DFT results

## CdCeCsSe$_{3}$ in No. 63
r2SCAN+rVV10 results
mean Bader charge on cesium atoms: 0.81 e
mean Bader charge on cerium atoms: 1.80 e
mean Bader charge on cadmium atoms: 0.65 e
mean Bader charge on selenium atoms: -1.09 e

## lanthanum aluminium oxide (LaAlO$_{3}$) in No. 63, Si$_{\mathrm{Al}}$, Wyckoff position 8g (0.13, 0.79, 0.25)
DD-RSH-CAM results
remark: further charges may be stable
charge-state transition level (+/-) referenced to the VBM: 7.09 eV
charge-state transition level (+/-) under the CBM: 0.70 eV

## vertical HfNI/HfS$_{2}$ heterostructure of monolayers
r2SCAN+rVV10 results
binding energy per unit area: 14.82 meV/Å²
d$_{interlayer}$: 3.561 Å
interface dipole energy: -0.101 eV

## ZrTiSi2 in P21/m
r2SCAN results
ε$_{1}$ at 633 nm: 2.0
imaginary part of the dielectric function at 633 nm: 18

## GaCu$_{4}$Sc in No. 216
PET-OMat-S (machine-learned potential) results
wavenumber of the lowest-lying optical phonon at the Brillouin zone centre (negative if imaginary): 77.40 cm-1

## SnIr$_{2}$U$_{2}$ in No. 127
r2SCAN results
resistivity × MFP, worst axis: 27.3 ×10⁻¹⁶ Ω m²

## N$_{3}$H$_{13}$S$_{2}$O$_{8}$ in No. 5
r2SCAN+rVV10 results
⟨V$_{Bader}$⟩(N): 15.2 Å³
⟨V$_{Bader}$⟩(H): 2.4 Å³
⟨V$_{Bader}$⟩(S): 3.6 Å³
⟨V$_{Bader}$⟩(O): 16.9 Å³

## Y4Zr3O12 in P-1, electrons
r2SCAN + spin-orbit coupling results
S at carrier concentration 1e+18 cm⁻³ and T = 600 K: -685 uV/K
S at carrier concentration 1e+19 cm⁻³ and T = 600 K: -487 uV/K
S at carrier concentration 1e+20 cm⁻³ and T = 600 K: -292 uV/K
S at carrier concentration 1e+21 cm⁻³ and T = 600 K: -116 uV/K

## SrY2O4 in Pnma
an estimate of Ce³⁺'s light (PBEsol ΔSCF and a learned potential's force constants, scaled to measurement) results
estimated Ce³⁺ 5d→4f emission energy: 2.34 eV

## CaCu3Ru4O12 in Im-3
r2SCAN results
EFG tensor eigenvalue V$_{zz}$ for Ca: 0.00 ×10²¹ V/m²
EFG tensor eigenvalue V$_{zz}$ for Cu: -6.51 ×10²¹ V/m²
asymmetry parameter of the electric field gradient at Cu: 0.34
magnitude of the Cu quadrupole coupling constant: 34.6 MHz
max. NQR freq. (Cu): 17.7 MHz
EFG tensor eigenvalue V$_{zz}$ for Ru: 0.60 ×10²¹ V/m²

## Lu3MgC in Pm-3m
r2SCAN results
volume per atom: 22.5 A^3/atom

## ZnIrTi$_{4}$ in No. 123
r2SCAN results
electronic density of states at the Fermi level N(E$_{F}$): 0.62 per eV per atom

## InAsSe3 in Cmc21, (010) surface, ending in Se over Se and As, from the bulk band edges
HSE06 results
surface ionization potential (IP): 5.79 eV

## MgAgF$_{3}$ in No. 167, CB electrons
HSE06 + spin-orbit coupling results
S at carrier concentration 1e+18 cm⁻³ and T = 600 K: -492 uV/K
S at carrier concentration 1e+19 cm⁻³ and T = 600 K: -296 uV/K
S at carrier concentration 1e+20 cm⁻³ and T = 600 K: -123 uV/K

## ordered Mg$_{0.4}$Cd$_{0.6}$Te in No. 119, ε = +2.4% along [100], all other strain components zero
r2SCAN results
remark: without LO-TO splitting
highest phonon wavenumber at q = 0 (without LO–TO splitting): 269 cm-1

## HfTa2Ru in Immm
r2SCAN results
avg. Im ε$_{inter}$ for λ from 800 to 2500 nm: 24

## Al$_{2}$NiRu in No. 123, biaxial ε$_{∥}$ = +2%, (100) plane
PET-OMat-S (machine-learned potential) results
volume per atom: 13.1 A^3/atom

## SiS2-type beryllium dichloride, Al$_{\mathrm{Be}}$
r2SCAN+rVV10 with HSE06 band edges results
ZPL (h⁺ capture at q = 0): 4.85 eV
d$_{FC}$ (hole capture, initial charge state 0): 1.65 eV
⟨ħω⟩ (h⁺ capture, initial q = 0): 31 meV
lower-bound estimate of the Huang–Rhys parameter S for hole trapping in charge state 0: 53.9
classical activation energy for non-radiative capture of a hole by the defect with charge 0: 1.55 eV
emission peak energy for radiative hole capture in charge state 0: 3.20 eV

## PbGe$_{2}$Si$_{7}$ in No. 160
PBEsol results
remark: metallic, and in good metals electrons carry most of the heat; the lattice part leaves out scattering by electrons, so may be too high
wavenumber of the lowest-lying optical phonon at the Brillouin zone centre (negative if imaginary): 36.32 cm-1
lattice thermal conductivity (κ$_{xx}$ + κ$_{yy}$ + κ$_{zz}$)/3 at 300 K: 10.60 W m-1 K-1
basal-plane (⊥ c) lattice thermal conductivity at T = 300 K: 14.95 W m-1 K-1
directionally averaged lattice thermal conductivity at 300 K without isotope scattering: 11.59 W m-1 K-1

## MoLa$_{2}$O$_{5}$ in No. 87, (211) surface plane, top layer 4 O, then MoO, from the bulk band edges
r2SCAN+U results
surface ionization potential (IP): 4.96 eV

## MgCuCsF$_{6}$ in No. 74
r2SCAN results
EFG tensor eigenvalue V$_{zz}$ for Cs: -0.30 ×10²¹ V/m²
asymmetry parameter of the electric field gradient at Cs: 0.92
magnitude of the Cs quadrupole coupling constant: 0.025 MHz
max. NQR freq. (Cs): 0.005 MHz
EFG tensor eigenvalue V$_{zz}$ for Cu: 4.69 ×10²¹ V/m²
asymmetry parameter of the electric field gradient at Cu: 0.14

## Ga$_{6}$Ag$_{2}$Sr in No. 71
r2SCAN results
absorptive part of the interband relative permittivity at 3 eV: 19
absorptive part of the interband relative permittivity at 5 eV: 4.4

## NbZnLaSrO$_{6}$ in No. 1
HSE06 results
remark: doubtful
calculated direct gap E$_{g}$,dir: 5.101 eV
reciprocal of the direction-averaged inverse hole effective mass: 0.747 m_0
shear modulus (VRH average): 61.87 GPa
Hill Young's modulus E$_{H}$: 163.3 GPa
ν$_{VRH}$: 0.320
longitudinal acoustic velocity (polycrystalline average): 6.113 km/s

## Mn$_{3}$Mo$_{4}$ in No. 191
r2SCAN results
wavelength at the reflectance minimum: 410 nm
reflectivity at the dip: 55 %